{"compound": "tetragonal PbTiO3", "system": "(110) in-plane biaxial strain of +1%", "experimental value": "unstrained PbTiO3 (P4mm): refractive index = 2.668 (ceramic, at 633 nm, 300 K, ellipsometry)", "method": "G0W0+BSE", "exciton binding energy (lowest direct state) [eV]": 0.339, "index of refraction at 589 nm (excitons included)": 2.407}
{"compound": "trigonal Mg5CdO6", "space_group": "P-3m1", "system": "cell parameters taken from Mg5ZnO6", "method": "HSE06+BSE", "exciton binding energy (lowest direct state) [eV]": 0.669, "index of refraction at 589 nm (excitons included)": 1.911}
{"compound": "calcite-type ZnCO3", "experimental value": "refractive index = 1.7", "method": "HSE06+BSE", "exciton binding energy (lowest direct state) [eV]": 1.580, "lowest bright exciton energy [eV]": 6.060, "index of refraction at 589 nm (excitons included)": 1.842}
{"compound": "monoclinic InMoO4F", "space_group": "C2/m", "system": "[001] axis strained uniaxially by -1.5%", "method": "HSE06+BSE", "exciton binding energy (lowest direct state) [eV]": 2.171, "lowest bright exciton energy [eV]": 3.863, "index of refraction at 589 nm (excitons included)": 1.826}
{"compound": "triclinic Ba4Si2N4Br2ICl", "space_group": "P1", "system": "cell parameters taken from Ba4C2N4Br2ICl", "method": "HSE06+BSE", "exciton binding energy (lowest direct state) [eV]": 1.334}
{"compound": "tetragonal LaGe2TaO8", "space_group": "I-4m2", "method": "HSE06+BSE", "remark": "doubtful", "exciton binding energy (lowest direct state) [eV]": 0.629, "index of refraction at 589 nm (excitons included)": 2.140}
{"compound": "rhombohedral BSiAsN4", "space_group": "R3", "method": "HSE06+BSE", "exciton binding energy (lowest direct state) [eV]": 0.969, "lowest bright exciton energy [eV]": 4.726, "index of refraction at 589 nm (excitons included)": 2.072}
{"compound": "thortveitite (Sc2Si2O7)", "space_group": "C2/m", "experimental value": "refractive index = 1.756 (thortveitite, single crystal, at 589 nm, least principal value)", "method": "HSE06+BSE", "exciton binding energy (lowest direct state) [eV]": 1.167, "lowest bright exciton energy [eV]": 5.793, "index of refraction at 589 nm (excitons included)": 1.906}